DFT results

KNa<sub>2</sub>TlF<sub>6</sub> [R3]
functional: r2SCAN
atomic volume: 15.8 A^3/atom

TaCo3 [P63/mmc]
functional: r2SCAN
atomic volume: 11.9 A^3/atom
experimental value: TaCo3 (Pm-3m): volume = 12.36 Å³/atom (diffraction)

Hf<sub>3</sub>VPt<sub>4</sub> [I4mm]
functional: OFR2
atomic volume: 17.2 A^3/atom

Ba<sub>2</sub>BiIrO<sub>6</sub> [Fm-3m]
functional: r2SCAN
atomic volume: 15.3 A^3/atom